MoW$_{3}$SSe$_{7}$ (space group Pm, No. 6) by DD-PBE0 -> calculated widest gap near the Fermi level 1.347 eV, calculated gap between filled and empty levels 1.347 eV
NaH$_{4}$O$_{2}$I (space group P$\bar{1}$, No. 2), Cl substitutional on I, 1 out of 6 by DD-RSH-CAM -> calculated widest gap near the Fermi level 6.778 eV, calculated gap between filled and empty levels 6.778 eV
M-TaYO$_{4}$, Al substitutional on Ta, 1 out of 4 by DFT-HSE06 -> calculated widest gap near the Fermi level 3.728 eV, calculated gap between filled and empty levels 1.855 eV, net spin moment of the cell 2 μB, largest spin moment on one atom 0.739 μB [observed: undoped TaYO4 (C2/c): optical gap = 5.0 eV (single crystal, absorption edge from Tauc plots of polarized transmittance)]
chalcopyrite GaCuS$_{2}$ by DFT (LDA) -> calculated widest gap near the Fermi level 0.765 eV, calculated gap between filled and empty levels 0.765 eV [observed: band gap = 2.49 eV (chalcopyrite, direct)]